According to r2SCAN, orthorhombic BaMgLa2O5 (space group Immm, orthorhombic) has an average volume per atom of 15.6 A^3/atom. According to r2SCAN, monoclinic Cd4MgZnSe5Te (space group Cm, monoclinic) has a lowest zone-center optical phonon frequency (negative if imaginary) of 34.41 cm-1. At the r2SCAN level, tetragonal SrCuAgGe2 (space group I-4m2, tetragonal) shows a 3d-projected electron count per Cu site in the occupied bands of 9.8, an EF-referenced center of mass of the occupied Cu 3d partial DOS of -2.91 eV, a 4d-projected electron count per Ag site in the occupied bands of 9.8, an EF-referenced center of mass of the occupied Ag 4d partial DOS of -5.35 eV, a 4s-projected electron count per Ge site in the occupied bands of 1.6 and an EF-referenced center of mass of the occupied Ge 4s partial DOS of -8.63 eV. At the r²SCAN+rVV10 level, Al3Sc(111)/Al-terminated Ti3AlC2(0001) shows a reversible work per unit area to separate the interface into two free surfaces of 2.35 J/m², a work of adhesion (capped at twice the metal surface energy) of 2.35 J/m², a contact angle of 56 degrees and an equilibrium interfacial distance d0 of 2.39 Å. According to HSE06, wurtzite-derived Zn2SbN3 has a calculated electronic band gap of 1.53 eV. In the lab, Zn2SbN3 (alloy, P63mc) shows a band gap of 1.55 eV (film, 4.25 K, near-band-edge photoluminescence). At the r2SCAN level, monoclinic SrRhZn11 (space group C2/m, monoclinic) shows an orbital-resolved DOS at EF for Sr 4d (eV⁻¹ per Sr atom) of 1.06, an orbital-resolved DOS at EF for Rh 4d (eV⁻¹ per Rh atom) of 0.55 and an orbital-resolved DOS at EF for Zn 3d (eV⁻¹ per Zn atom) of 0.009. At the HSE06 level, trigonal Sn9Si7 (space group P3m1, trigonal) (biaxial ε∥ = -0.75%, (0001) plane) shows a calculated electronic band gap of 0.00 eV. According to r²SCAN+rVV10, orthorhombic BiAsS3 (space group Pnma, orthorhombic) has a 6s-projected electron count per Bi site in the occupied bands of 1.9, a DOS-weighted average of E − E_VBM over occupied Bi 6s states of -10.25 eV, a 6p-projected electron count per Bi site in the occupied bands of 2.2, a 4s-projected electron count per As site in the occupied bands of 1.9, a DOS-weighted average of E − E_VBM over occupied As 4s states of -10.01 eV and a 4p-projected electron count per As site in the occupied bands of 2.6.